Simulation summary

r²SCAN+rVV10 run on SnSe2 on SnS (remark: unreliable, as it has next to no gap) finished: interlayer binding energy = 18.45 meV Å⁻², d_int = 3.287 Å, dipole-induced potential step at the interface = 0.579 eV
r²SCAN and r²SCAN+rVV10 run on orthorhombic In₅As₃Se₃ in Pmm2, no. 25 finished: static dielectric constant = 13.2
r²SCAN+rVV10 run on trigonal HgSb₂ in P-3m1, no. 164 finished: density of states at the Fermi level with spin-orbit coupling = 0.32 per eV per atom
DFT-r2SCAN run on Ni3Pb2S2 in R-3m finished: modulus of the sulfur nuclear quadrupole coupling e²Qq/h = 2.08 MHz, max. NQR freq. (S) = 1.04 MHz
HSE06 with spin–orbit coupling run on cubic Y₄C₃ in I-43d, no. 220 finished: carrier concentration n = p in the undoped material at 600 K = 7.2e+14 per cm³, carrier concentration n = p in the undoped material at 900 K = 6.3e+16 per cm³
DFT-r2SCAN run on triclinic KZnB₃O₆ in P-1, no. 2 finished: bulk modulus divided by modulus of rigidity = 1.83, longitudinal speed of sound = 5.32 km s⁻¹, speed of sound (transverse waves) = 2.99 km s⁻¹, average speed of sound = 3.33 km s⁻¹, Debye temperature TD = 430 K, κph,min = 1.2 W/(m K)
r²SCAN+rVV10 run on tetragonal TiH₂(101)/tetragonal TmOI(001) stack (remark: this method failed a lab check: work of separation) finished: work of separation = 0.31 J/m²
DFT-r2SCAN run on CuTaO3 in C2/m, at 600 K finished: frequency below which phonons contribute 50% of κL in 100 nm grains = 40 1/cm, frequency below which phonons contribute 90% of κL in 100 nm grains = 256 1/cm
DFT-r2SCAN run on tetragonal SrCa₂Ag₃ in P4/mmm, no. 123 finished: modulus of the calcium nuclear quadrupole coupling e²Qq/h = 0.838 MHz, max. NQR freq. (Ca) = 0.180 MHz
r²SCAN+rVV10 run on chalconatronite (Na₂Cu(CO₃)₂·3H₂O) finished: calculated logarithmic volume derivative of the minimum direct bandgap = 1.84 eV, volume scaling exponent of the magnetic moment = 0.06, B = 37.6 GPa
DFT-r2SCAN run on tetragonal ScAl₂Ge in P4/mmm, no. 123 finished: bare intraband plasma frequency ħω_p = 6.44 eV, lowest bare plasma energy over all polarisations = 6.27 eV, energy of the lowest plasmon mode = 16.05 eV, localized surface plasmon resonance quality factor −ε1/ε2 at 633 nm = 0.40, solar-weighted absorptance of an optically thick sample = 29 %, luminous transmittance T_lum for a 10 nm thin film = 17 %
DFT-r2SCAN run on SrAu5Al2As in I4mm finished: magnetic moment per atom = 0.00 Bohr magnetons per atom
r²SCAN+rVV10 run on hexagonal Ca₃N in P6₃/mcm, no. 193 finished: rigidity modulus = 14.2 GPa, E = 36.4 GPa, Poisson coefficient = 0.28, ρ = 1.91 g/cm^3, B = 26.1 GPa, universal anisotropy factor AU = 4.0
DFT-r2SCAN run on cubic CaAl₂La in Fm-3m, no. 225 (remark: doubtful: two programs disagree under PBEsol) finished: electron-phonon mass enhancement parameter λ = 0.747
DFT-r2SCAN run on orthorhombic CaCu in Pnma, no. 62 finished: plasma frequency = 4.56 eV, RMS Fermi velocity = 6.28 ×10⁵ m/s, product of electrical resistivity ρ and carrier mean free path λ = 15.5 ×10⁻¹⁶ Ω m², minimum unscreened plasma frequency = 3.65 eV, maximum plasma energy ħω_p = 5.24 eV, ρλ product along the best axis = 11.9 ×10⁻¹⁶ Ω m²
r²SCAN+U run on trigonal TlMnGaF₆ in P312, no. 149 finished: θCW = 0.010 K
r²SCAN+U run on rhombohedral FeGa(BO₃)₂ in R-3, no. 148 finished: bulk modulus B0 = 205 GPa
DFT-r2SCAN run on orthorhombic NbVW₂ in Immm, no. 71 finished: middle principal plasma frequency normalised by the highest = 0.98, total solar absorptance of a smooth, flat surface = 34 %, T_vis (daylight, 200 nm thick film) = 0.00 %, localized surface plasmon resonance quality factor −ε1/ε2 at 555 nm = 0.07, R(555 nm) = 57 %, polarization contrast in reflectance at 555 nm = 2 points
r²SCAN with HSE06 band edges run on Sr4Cu2O7 in P21/c, Sr vacancy, site 4e at 0.29 0.73 0.44, in equilibrium with the phases into which the crystal would decompose (remark: further charges may be stable) finished: formation energy at the VBM for charge state +2 = 2.79 eV, formation energy at the VBM for charge state 0 = 3.49 eV, formation energy at the VBM for charge state -2 = 5.66 eV
r²SCAN+U+rVV10 shifted to the HSE06 gap run on triclinic RbSn₂VF₈ in P-1, no. 2 finished: direct absorption onset at α = 1 μm⁻¹ = 3.38 eV, calculated E_onset − Eg = 0.12 eV, direct absorption onset at α = 10 μm⁻¹ = 5.88 eV, 589 nm absorption coefficient due to k-conserving transitions = 0.00 per μm, ideal solar cell efficiency for a 0.5 μm thick absorber with direct absorption only = 0.6 %
r²SCAN+U run on monoclinic ZnMnF₄ in Cc, no. 9 finished: θCW = -17 K; vs observed: Mn0.5Zn0.5F2 (alloy, rutile, P42/mnm): Curie-Weiss temperature = -49.5 K (Curie-Weiss fit 76-295 K, magnetic susceptibility)
r²SCAN and r²SCAN+rVV10 run on cubic Cd₃ZnTe₄ in P-43m, no. 215 (remark: signs depend on the cell's orientation) finished: electro-optic coefficient r41 = -5.09 pm/V
DFT-r2SCAN run on monoclinic Ca₇NbSi₂N₉ in P2₁/m, no. 11, (010) slab, terminated by half a plane of Ca over Ca, half a plane of Ca and 2 N, from the bulk band edges (remark: The ionisation energy lies outside the usual range, so it may be wrong) finished: CBM depth below vacuum = -0.80 eV
HSE06+BSE run on rhombohedral magnesium oxide (MgO) in R3m, no. 160 finished: lowest direct exciton binding energy = 0.521 eV, energy of the first bright exciton = 4.727 eV, refractive index n at 589 nm with electron-hole interaction = 1.794; vs observed: MgO (Fm-3m): exciton binding = 0.08 eV (by optical reflectance), refractive index = 1.66 (at 4300 nm, 298 K)
r²SCAN with spin–orbit coupling run on cubic NbFe₂ in Fd-3m, no. 227 finished: orbital contribution to the Nb magnetic moment with spins oriented along the a axis = 0.002 μ_B, orbital contribution to the Fe magnetic moment with spins oriented along the a axis = 0.036 μ_B
DFT-r2SCAN run on monoclinic Nb₂Mo₄IrAl in Pm, no. 6 finished: ΔEf = -0.24 eV atom⁻¹
DFT-r2SCAN run on orthorhombic V₁₃Pd₃ in Amm2, no. 38, point defect Pd_V⁰ (site 2 of 7), 32-atom cell finished: DOS near EF (about ±0.4 eV) = 0.939 states/eV per atom
HSE06 with spin–orbit coupling run on orthorhombic tin monoxide (SnO) in Pca2₁, no. 29, holes finished: Seebeck coefficient at 300 K and a carrier concentration of 1e+18 cm⁻³ = 527 μV K⁻¹, Seebeck coefficient at 300 K and a carrier concentration of 1e+19 cm⁻³ = 332 μV K⁻¹, Seebeck coefficient at 300 K and a carrier concentration of 1e+20 cm⁻³ = 154 μV K⁻¹, Seebeck coefficient at 300 K and a carrier concentration of 1e+21 cm⁻³ = 39 μV K⁻¹
DFT-r2SCAN run on rhombohedral GeSi in R-3m, no. 166 finished: ΔEf = 0.01 eV atom⁻¹
DFT-PBEsol run on orthorhombic MoW₂N₆ in C222, no. 21, at 1.5 GPa finished: calculated Eg = 0.70 eV
DFT-r2SCAN run on orthorhombic LiNb₂O₅ in Cmcm, no. 63, (023) slab finished: E_surf = 0.88 J/m²
r²SCAN+rVV10 shifted to the HSE06 gap run on monoclinic C₅H₆O₂S₃Se in P2₁/c, no. 14 finished: calculated E_onset − Eg = 0.11 eV, direct absorption onset at α = 10 μm⁻¹ = 2.80 eV, 589 nm absorption coefficient due to k-conserving transitions = 0.00 per μm, ideal solar cell efficiency for a 0.5 μm thick absorber with direct absorption only = 8.7 %